Calculated properties

Compound  Symmetry  Functional  Result  observed
Na4Cr3NpS8  No. 166  r²SCAN shifted to the HSE06 gap  static index of refraction (electronic only) 2.75; high-frequency relative permittivity 7.59; optical birefringence (λ → ∞) 0.595; 589 nm birefringence 0.966; direct absorption onset at α = 1 μm⁻¹ 1.25 eV  -
CdO (cadmium oxide)  No. 140  r²SCAN shifted to the HSE06 gap  static index of refraction (electronic only) 2.06; high-frequency relative permittivity 4.25; RI at 589 nm 2.31; optical birefringence (λ → ∞) 0.040; 589 nm birefringence 0.048; direct absorption onset at α = 1 μm⁻¹ 1.92 eV  CdO (Fm-3m): refractive index 2.49 (at 671 nm, lithium light), electronic permittivity 5.9